Computed values

| formula | symmetry | expt. | method | result |
|---|---|---|---|---|
| HgPbBi | P-6m2 | - | DFT-r2SCAN | E_form 0.07 eV/atom |
| HfPdPb | F-43m | - | DFT-r2SCAN | atomic volume 21.9 Å^3/atom |
| ScCuAl | Cmcm | - | DFT-PBE | G 59 GPa; Young's modulus E 148 GPa |
| BaBr2 | Pca2_1 | BaBr2 (Pnma): volume 33.90 Å³/atom (diffraction) | DFT-r2SCAN | atomic volume 39.5 Å^3/atom |
| BaZnAs2 | Imm2 | - | r²SCANh | calculated band gap 0.40 eV |
| Sc2Co | I4/mcm | volume 19.04 Å³/atom (diffraction) | DFT-PBEsol | atomic volume 17.8 Å^3/atom |
| ThI2Cl2 | Imma | - | r²SCAN+rVV10 | density 5.56 g/cm³; ΔE vs. competing phases 16 meV/atom; cohesive energy 4.35 eV/atom |
| elpasolite Cs2NaLuCl6 | Fm-3m | - | r²SCAN with spin-orbit coupling | valley splitting at the valence band maximum (r2SCAN) 0.000 meV |